DFT results

## SrMg2Sb2 (space group P-3m1, no. 164), oxygen substitutional on antimony, under the most favorable growth conditions for the defect
r2SCAN+rVV10 with HSE06 band edges results
formation energy with Fermi level in mid gap: 2.58 eV

## ZrNiB4 (space group Cmmm)
TM results
density of states within about 0.4 eV of the Fermi level: 0.301 states/eV per atom

## CuC10N2H6Br6 (space group P-1, no. 2)
r2SCAN+rVV10 results
effective density of valence states at 300 K: 7.6e+20 per cm³
distance to the next valence band of its spin: 0.50 eV
distance to the valence top of the other spin: 0.52 eV

## Y3Si4 (space group Cmcm), Ge substituting for Si (next to 2 Si), 1 in 16
r2SCAN meta-GGA results
remark: doubtful: it includes the strain energy of another functional's geometry
substitution energy: -0.1 eV

## Cs3Au2I (space group Immm, no. 71)
HSE06 hybrid DFT results
lowest optical phonon at the zone centre (negative if imaginary): 26.08 cm⁻¹

## SrNi4As3 (space group P4/mmm, no. 123)
r2SCAN meta-GGA results
absorption of a small sphere in water (400 to 700 nm): 29 μm²/μm³
absorption of a small sphere in water (700 to 1350 nm): 6.3 μm²/μm³

## SrZrN2 (space group Imma)
r2SCAN meta-GGA results
calculated band gap: 0.0 eV

## CaRh2Ga9 (space group P6/mmm, no. 191)
r2SCAN meta-GGA results
states at the Fermi level: 0.22 per eV per atom

## K4PbPu3O12 (space group Im-3m, no. 229)
r2SCAN meta-GGA results
electron density of states mass: 6.2 m_e
effective density of conduction states at 300 K: 3.9e+20 per cm³
distance to the next conduction band of its spin: 0.00 eV
distance to the conduction bottom of the other spin: 1.11 eV
hole mass: 1.4 m_e
hole density of states mass: 1.2 m_e

## RbYCoCl6 (space group C2, no. 5)
r2SCAN+U+rVV10 results
effective density of valence states at 300 K: 4.4e+20 per cm³
distance to the next valence band of its spin: 0.00 eV
distance to the valence top of the other spin: 0.07 eV

## HfTaZn (space group Ima2)
HSE06 hybrid DFT results
calculated band gap: 0.0 eV

## C24H32N2O4 (space group P-1, no. 2)
HSE06 hybrid DFT results
calculated least direct gap: 1.88 eV
calculated band gap with spin-orbit coupling: 1.81 eV

## LuYN2 (space group R-3m, no. 166)
r2SCAN shifted to the HSE06 gap results
refractive index at 589 nm (across c): 3.16
refractive index at 589 nm (along c): 3.17

## NaYRuH6 (space group F-43m, no. 216)
r2SCAN meta-GGA results
vibrational free energy (50 K): 146 meV/atom
vibrational free energy (100 K): 145 meV/atom
vibrational free energy (200 K): 139 meV/atom
vibrational free energy (298 K): 129 meV/atom
vibrational free energy (600 K): 73 meV/atom
vibrational free energy (1000 K): -43 meV/atom

## BaAg2O2 (space group I41/amd)
r2SCAN meta-GGA results
energy above hull: 17 meV/atom
cohesive energy: 3.97 eV/atom
density: 6.90 g/cm³

## NaBTiO4 (space group I-4, no. 82)
HSE06 hybrid DFT results
remark: doubtful
hole mass (harmonic mean over directions): 3.189 m_e

## Cd3HgTe4 (space group R3m, no. 160)
OFR2 results
remark: doubtful: it includes the strain energy of another functional's geometry
energy of formation: -0.4 eV per atom

## Pb4IF7 (space group Cmcm, no. 63)
r2SCAN meta-GGA results
distance to the next valence band: 0.00 eV

## CrTa2S6 (space group C2/m)
HSE06 hybrid DFT results
calculated band gap: 0.5 eV

## Cs2FBr (space group R-3m, no. 166)
G0W0+BSE results
binding energy of the lowest direct exciton: 1.053 eV
energy of the lowest bright exciton: 6.082 eV
refractive index at 589 nm with excitons: 1.625

## Ba3SmRhO6 (space group R-3c, no. 167)
r2SCAN meta-GGA results
remark: 4f levels left out
calculated least direct gap: 2.46 eV

## Fe7Pt (space group Im-3m, no. 229)
HSE06 hybrid DFT results
calculated band gap: 0.0 eV

## SrInSnH (space group P3m1)
r2SCAN+rVV10 results
energy above hull: 0.0 meV/atom
cohesive energy: 3.10 eV/atom
density: 5.50 g/cm³
formation energy with spin-orbit coupling: -0.508 eV/atom

## filled skutterudite EuRu4Sb12
r2SCAN meta-GGA results
magnetisation: 0.18 T
spin polarisation at Fermi level: 28 %
measured: saturation moment per atom 0.4294 μB (1.8 K, magnetisation)